(0 1 0)-oriented Cu3POSe3 surface in Cm, Cu termination above Se, from the bulk band edges by r2SCAN meta-GGA → surface electron affinity 4.78 eV
Fe2AgI6Cl2 in P-3 by r2SCAN+U+rVV10 → volume 37.6 Å³/atom
MgCa3Se4 in P4/mmm by HSEsol → net magnetic moment 0.00 μB/atom
ZrTiO4 (zirconium titanate) in P2_12_12 by r2SCAN meta-GGA → powder d 2.07 pm/V, largest d with pump and harmonic polarised alike 2.83 pm/V, Miller ratio 0.021 pm/V
C12H12F6N4Si in P-1 by r2SCAN+rVV10 → elastic constant (C44) 10.9 GPa, elastic constant (C55) 23.0 GPa, elastic constant (C66) 14.1 GPa, elastic constant (C14) -15.1 GPa, elastic constant (C15) -25.4 GPa, elastic constant (C16) 20.9 GPa
Al6InP7 in Imm2 by r2SCAN meta-GGA → volume 21.2 Å³/atom
InGaCr2O6 in R3 by r2SCAN+U → bulk over shear modulus 2.11, longitudinal sound speed 7.59 km/s, transverse sound speed 4.09 km/s, mean sound speed 4.56 km/s, Debye temperature 623 K, minimum lattice thermal conductivity 1.8 W/(m K)
NiCrBaAs2 in I-4m2 by r2SCAN meta-GGA → log moment slope with log volume 1.04, hydrostatic bulk modulus 64.6 GPa
BiLaBr6 in P-6 by r2SCAN meta-GGA → density 5.37 g/cm³, energy above competing phases 49 meV/atom, cohesive energy 3.30 eV/atom
YbCs2Br4 in I4/mmm by r2SCAN+rVV10 → formation energy -2.14 eV/atom
Zn3Sr4 in R-3m by r2SCAN meta-GGA → interband ε2 (3 eV) 3.8, interband ε2 (5 eV) 4.1
Ti5Ge in P-62m by r2SCAN meta-GGA → formation energy -0.23 eV/atom
C3H9N9O in P2_1 by r2SCAN+rVV10 shifted to the HSE06 gap → refractive index at 589 nm (at 17° from c) 1.66, refractive index at 589 nm (along b) 1.69, refractive index at 589 nm (at 28° from a) 1.84
tetragonal Nb5Se4(100) on a CrSi2-type NbGe2(10-10) substrate by r2SCAN+rVV10 → work of separation 1.10 J/m², shortest distance across 2.64 Å, contact potential 0.23 eV
Au3RbTe2 in P-3m1 by HSE06 hybrid DFT → formation energy -0.45 eV/atom
ThBaNa2Te4 in P2/m by r2SCAN+rVV10 → energy above hull 45 meV/atom, cohesive energy 4.11 eV/atom, density 5.40 g/cm³, formation energy with spin-orbit coupling -1.494 eV/atom
V4CrCoO12 in P1 by r2SCAN+U → electrons per atom (filled shells, O 2p) 4.8, band centre from the valence band top (filled shells, O 2p) -4.73 eV
Sc3AgGa2 in P4/mmm by HSE06 hybrid DFT → lowest optical phonon at the zone centre (negative if imaginary) 84.50 cm⁻¹
elpasolite Cs2NaYBr6 in Fm-3m, holes by HSE06 with spin–orbit coupling → Seebeck coefficient at 900 K (doping 1e+18 per cm³) 786 μV/K, Seebeck coefficient at 900 K (doping 1e+19 per cm³) 587 μV/K, Seebeck coefficient at 900 K (doping 1e+20 per cm³) 389 μV/K, Seebeck coefficient at 900 K (doping 1e+21 per cm³) 195 μV/K
SrCaAuP in F-43m by DFT (PBEsol) → lowest optical phonon at the zone centre (negative if imaginary) 78.50 cm⁻¹, birefringence (extraordinary less ordinary index) 0.000
CeLa3Rb3S8 in R-3m by HSE06 hybrid DFT → computed band gap 2.62 eV
Cs2LiAlBi2 in Ibam by r2SCAN+rVV10 → band centre from the valence band top (filled shells, Bi 6p) -1.49 eV
GaInMgSe4 in I-4, evaluated at temperature T = 300 K by r2SCAN+rVV10 → median free path (heat carriers) 78 nm, median speed (heat carriers) 1.9 km/s, median lifetime (heat carriers) 37 ps
TiSc2FeO6 in P1 by r2SCAN+U → field gradient Vzz (Fe) 16.3 ×10²¹ V/m², field gradient's asymmetry (Fe) 0.14, field gradient Vzz (Ti) 2.08 ×10²¹ V/m², field gradient's asymmetry (Ti) 0.49, quadrupole coupling size (Ti) 12.4 MHz, highest NQR line (Ti) 2.60 MHz
Zn2BaO3 in Immm by DFT (PBEsol) → bulk modulus 128 GPa
Al2Se2S in Imm2 by r2SCAN and r2SCAN+rVV10 → static dielectric constant 7.8
(0 0 1)-oriented PtY2Si6 surface in Cmce by r2SCAN meta-GGA → work function 4.88 eV
Bi2Na2K3Cs in P3m1 by r2SCAN+rVV10 → nearest neighbours (Na–Bi) 3.31 Å, nearest neighbours (K–Bi) 3.69 Å, nearest neighbours (K–K) 3.70 Å, nearest neighbours (K–Na) 3.70 Å, nearest neighbours (Cs–K) 3.83 Å
Mg(0001)/CaF2(111) interface by r2SCAN+rVV10 (remark: this method failed a lab check: a work of adhesion's change between two substrates) → work of separation 0.27 J/m², work of adhesion (at most twice the metal's surface energy) 0.27 J/m², contact angle 126 degrees
Pr5Ru2O12 in C2/m by r2SCAN meta-GGA → shear modulus 62.6 GPa, Young's modulus 165 GPa, Poisson ratio 0.32, density 6.44 g/cm³, hydrostatic bulk modulus 151 GPa, universal anisotropy index 0.16
Zn6ZrHf5 in Immm by r2SCAN meta-GGA → unscreened plasma energy of free electrons 2.55 eV, least unscreened plasma energy over polarisations 2.46 eV, lowest plasmon 16.03 eV, sunlight absorbed by an opaque piece 44 %, daylight through a 10 nm film 17 %, width of hyperbolic range 0.00 eV
ZnCdSSe in Pmm2, (001)-plane biaxial strain: -1.2% by PBE0 → computed band gap 2.65 eV; vs measured: Cd0.5Zn0.5S0.5Se0.5 (wurtzite, P63mc): band gap = 2.43 eV (film, 300 K, optical transmission)